Computed values

According to r2SCAN meta-GGA, trigonal BaNbSbO6 [No. 163] has a quadrupole coupling size (Nb) of 18.2 MHz, a highest NQR line (Nb) of 3.04 MHz, a field gradient Vzz (Sb) of -0.147 ×10²¹ V/m², a field gradient's asymmetry (Sb) of 0.00, a quadrupole coupling size (Sb) of 1.93 MHz and a highest NQR line (Sb) of 0.580 MHz.
According to r2SCAN meta-GGA, tetragonal Ti5RhGa2 [No. 139] has a field gradient Vzz (Rh) of 8.93 ×10²¹ V/m², a field gradient's asymmetry (Rh) of 0.04, a field gradient Vzz (Ga) of -2.06 ×10²¹ V/m², a field gradient's asymmetry (Ga) of 0.08, a quadrupole coupling size (Ga) of 8.52 MHz and a highest NQR line (Ga) of 4.27 MHz.
At the r2SCAN meta-GGA level, rhombohedral Na4Y3ScS8 [No. 166] shows an electrons per atom (filled shells, Y 4d) of 1.8, an electrons per atom (filled shells, Sc 3d) of 1.5, an electrons per atom (filled shells, S 3p) of 4.9 and a band centre from the valence band top (filled shells, S 3p) of -1.61 eV.
According to HSE06 hybrid DFT, Zn3Hf2O7 [Cmc21] has a calculated least direct gap of 4.34 eV, a density of 8.08 g/cm³ and an energy above competing phases of 107 meV/atom.
According to r2SCAN meta-GGA, tetragonal Ca2Zn5Si3 [No. 115] has an interband ε2 (0.5 eV) of 36, an interband ε2 (0.75 eV) of 24, an interband ε2 (1 eV) of 22, an interband ε2 (1.25 eV) of 26, an interband ε2 (1.5 eV) of 26 and an interband ε2 (2 eV) of 24.
According to r²SCAN+U, orthorhombic FrCuNiF6 [No. 74] has a formation energy of -2.27 eV/atom.
According to r2SCAN meta-GGA, hexagonal dicopper antimonide (Cu2Sb) [No. 194] has a formation energy of 0.19 eV/atom. In experiments on Cu2Sb (P4/nmm), the formation enthalpy is -12 kJ/mol, or -0.04 eV/atom (thermochemical compilation).
At the r²SCAN+D4 level, orthorhombic magnesium silicon nitride [No. 33] shows a volume of 10.5 Å³/atom.